DFT results

the tetragonal MgAs4(100)/hexagonal WS2(0001) heterointerface was studied in r²SCAN+rVV10 with HSE06 band edges, where its band offset VBM(MgAs4) − VBM(WS2) equals 0.333 eV and its band offset CBM(MgAs4) − CBM(WS2) equals 0.232 eV.

La2FeIn8 in P4/mmm was studied in DFT-r2SCAN, where its E_form equals -0.4 eV per atom.

monoclinic AgBaO8S2 in No. 12 was studied in DFT-r2SCAN, where its ΔE_hull equals 43 meV atom⁻¹, its cohesive energy equals 4.48 eV per atom and its calculated density equals 4.01 g/cm^3.

Within r²SCAN+U, Ag2NiPdF6 in P-1 is found to have a 11 component of the elastic stiffness tensor in Voigt notation of 63.8 GPa, a 12 component of the elastic stiffness tensor in Voigt notation of 50.7 GPa, a 13 component of the elastic stiffness tensor in Voigt notation of 46.5 GPa, a 22 component of the elastic stiffness tensor in Voigt notation of 86.5 GPa, a 23 component of the elastic stiffness tensor in Voigt notation of 60.9 GPa and a 33 component of the elastic stiffness tensor in Voigt notation of 105 GPa.

Within DFT-r2SCAN, tetragonal Ag3Ti4 in No. 139 is found to have a titanium 3d density of states at the Fermi energy per eV per titanium atom of 0.62 and a silver 4d density of states at the Fermi energy per eV per silver atom of 0.034.

monoclinic Al3C2NTi6 in No. 8 was studied in DFT-r2SCAN, where its N(E) within ~0.4 eV of EF equals 0.425 states/eV per atom, its frequency of the highest optical mode at Γ in the computed cell equals 686.7 cm^-1 and its energy relative to the composition-weighted average of Ti2AlN and Ti2AlC in their R3m forms equals -9.526 meV atom⁻¹.

tetragonal AgGe2Sc2 in No. 127 was studied in DFT-r2SCAN, where its average Bader volume of Sc equals 11.9 Å^3, its average Bader volume of Ag equals 23.4 Å^3 and its average Bader volume of Ge equals 23.2 Å^3.

trigonal LaLi2NaP2 in No. 164 was studied in sX-LDA, where its calculated smallest direct gap equals 1.307 eV.

monoclinic KSm(SO4)2·H2O in No. 14 was studied in DFT-r2SCAN, where its 3p-projected electron count per K site in the occupied bands equals 6.0, its barycentre of the filled part of the K 3p band referenced to the valence band edge Ev equals -10.68 eV, its 5d-projected electron count per Sm site in the occupied bands equals 1.1, its barycentre of the filled part of the Sm 5d band referenced to the valence band edge Ev equals -3.80 eV, its 1s-projected electron count per H site in the occupied bands equals 0.4 and its barycentre of the filled part of the H 1s band referenced to the valence band edge Ev equals -6.82 eV.

AsPO2F6 in P-1 was studied in PET-OMAD-S+D3(BJ) (machine-learned potential) (remark: without LO-TO splitting), where its highest-frequency Γ mode without LO–TO splitting equals 1167 cm^-1.

Within r²SCAN with HSE06 band edges, F substituting for O in triclinic ordered Ga1.75Al0.25O3 in No. 2 (2i, frac. coords. 0.45 0.22 0.44, growth conditions minimizing the defect's E_form) is found to have a defect formation energy at mid-gap of -0.51 eV.

Within r²SCAN+rVV10, monolayer PdS2 on Cd(0001) is found to have an unrelaxed interfacial cleavage energy of 0.490 J/m², a vertical separation dz at the interface of 2.93 angstrom, a contact work function of 3.87 eV and a vacuum level change (sheet-covered minus bare surface) of 0.520 eV.

monoclinic As3CdCuK2Si in No. 6 was studied in r²SCAN+rVV10, where its calculated density equals 3.60 g/cm^3, its energy relative to the most stable decomposition products equals 158 meV atom⁻¹ and its cohesive energy equals 2.94 eV per atom.

Within DFT-PBEsol, monoclinic Br2FeH4O2 in No. 12 is found to have a lowest zone-centre optic mode frequency (negative when imaginary) of 36.14 cm^-1.

rhombohedral B2BaO6Y in No. 148 was studied in BLYP, where its E_form equals -2.9 eV per atom.

hexagonal CoRu3 in No. 194 was studied in DFT-r2SCAN, where its E_form equals 0.1 eV per atom.

rhombohedral Cl2SSr2 in No. 166 was studied in HSE06+D3, where its average volume per atom equals 29 Å3/atom.

triclinic Ni2Pt in No. 2 was studied in DFT-r2SCAN, where its worst-axis ρ0λ equals 7.95 ×10⁻¹⁶ Ω m² and its degree of spin polarization of the current equals 26 %.

Within DFT-r2SCAN, rhombohedral Au2Ba3In7 in No. 166 is found to have a worst-axis ρ0λ of 20.2 ×10⁻¹⁶ Ω m².

Within r²SCAN+rVV10, rhombohedral Ba2O6PbSb in No. 148 is found to have an E_form of -2.2 eV per atom.

Within DFT-r2SCAN, Ca on Al's site next to Ga on Al's site in alpha-Al2O3 in R-3c is found to have a binding energy (energy cost of separating the pair) for Ca_Al^2+ + Ga_Al^0 -> (Ca_Al–Ga_Al)^2+ of 0.04 eV, a binding energy (energy cost of separating the pair) for Ca_Al^1+ + Ga_Al^0 -> (Ca_Al–Ga_Al)^1+ of 0.04 eV, a binding energy (energy cost of separating the pair) for Ca_Al^0 + Ga_Al^0 -> (Ca_Al–Ga_Al)^0 of 0.04 eV and a binding energy (energy cost of separating the pair) for Ca_Al^1- + Ga_Al^0 -> (Ca_Al–Ga_Al)^1- of 0.01 eV.

Within DFT-r2SCAN, trigonal BaO6WZr in No. 163 is found to have an electron effective mass in the ab plane of 3.5 m_0 and an electron effective mass along [001] of 3.2 m_0.

Cu2ZnGeSeS3 in Cm was studied in DFT-HSE06, where its calculated band gap Eg equals 1.4 eV.

Experiment gives Ni3Sn4 (C2/m) a = 12.214, b = 4.06, c = 5.219 Å (diffraction, on the paper's own axes). Within DFT-HSE06, monoclinic Ni3Sn4 in No. 12 is found to have a unit cell dimension a of 12.233 angstrom, a lattice parameter b of 3.970 angstrom, a lattice constant c of 5.235 angstrom and a crystallographic angle β of 104.73 deg.

orthorhombic Li2PdSr in No. 63 was studied in DFT (LDA), where its N(E) within ~0.2 eV of EF equals 0.378 states/eV per atom.

orthorhombic AsO4Rb3 in No. 62 was studied in DFT-r2SCAN, where its calculated band gap Eg equals 4.2 eV.

Within DFT-r2SCAN, monoclinic AuPt2Sr8 in No. 12 is found to have a 46 component of the elastic stiffness tensor in Voigt notation of 3.7 GPa.

Within r²SCAN+U, trigonal Cl6MgNpTl in No. 163 is found to have a 3p-projected electron count per Cl site in the occupied bands of 5.5 and a barycentre of the filled part of the Cl 3p band referenced to the valence band edge Ev of -3.08 eV.

YbHAt in P4/nmm was studied in r²SCAN+rVV10, where its average partial charge on ytterbium by Bader partitioning equals 1.44 e, its average partial charge on hydrogen by Bader partitioning equals -0.74 e and its average partial charge on astatine by Bader partitioning equals -0.70 e.

Within DFT-HSE06, rhombohedral La7O48SnY24 in No. 148 is found to have a calculated band gap Eg of 1.0 eV.

Within r²SCAN+U, triclinic FeO8P2Te in No. 2 is found to have an absolute local spin moment on Fe including SOC of 3.33 Bohr magnetons.

trigonal OTl2 in No. 164 was studied in DFT-HSE06, where its calculated Eg (direct) equals 1.22 eV.